* AgCs2SbCl6 double perovskite, at 4 GPa: r2SCAN meta-GGA atomic volume 27.6 A^3/atom; vs observed: AgCs2SbCl6 (Fm-3m) at ambient pressure: volume = 30.32 Å³/atom (213 K, diffraction)
* WSSe, nanosheet, two layers, turned 180°, Se over S: PBE+D3(BJ) interlayer binding energy of the bilayer 0.379 J m⁻²
* CuLi4O2F3 in C2/m: r2SCAN+rVV10 crystal density 3.57 g/cm³, signed distance to the hull of all other phases (positive above) 37 meV/atom, atomization energy per atom 4.31 eV/atom
* Tl8RhY2 in P4/mmm: r2SCAN meta-GGA compression modulus 60 GPa
* Ca4Mg2N3 in P-3m1: r2SCAN meta-GGA crystal density 2.39 g/cm³, signed distance to the hull of all other phases (positive above) 73 meV/atom, atomization energy per atom 3.70 eV/atom, density of states at the Fermi level 0.23 per eV per atom
* Cu2BaSb2 in I4/mmm: r2SCAN+rVV10, from the optical spectrum Drude plasma frequency 3.76 eV
* Ir2RhMg in Imm2: r2SCAN meta-GGA crystal density 14.87 g/cm³, signed distance to the hull of all other phases (positive above) -10 meV/atom, atomization energy per atom 5.64 eV/atom, density of states at the Fermi level 0.47 per eV per atom
* alpha-SnO, nanosheet, 2 layers: optB88-vdW cleavage energy Ecl 0.48 J m⁻²
* CsCl-type PdCu: r2SCAN meta-GGA electron-phonon coupling strength λ 0.097, mean free path of electrons at 300 K 34.83 nm
* P4S in Pmmn: r2SCAN+rVV10 atomic volume 22.3 A^3/atom
* BaBrCl in F-43m: r2SCAN+rVV10 static dielectric constant κ 7.1
* zinc-blende InP in F-43m, -0.75% biaxial strain in the (001) plane: vdW-DF-C09 reciprocal of the direction-averaged inverse hole effective mass 0.101 m0, total energy per atom referenced to zero strain 0.797 meV/atom, average in-plane stress (tensile positive) -0.668 GPa; vs observed: unstrained InP (F-43m): hole mass = 0.6 m_e (298 K, density-of-states)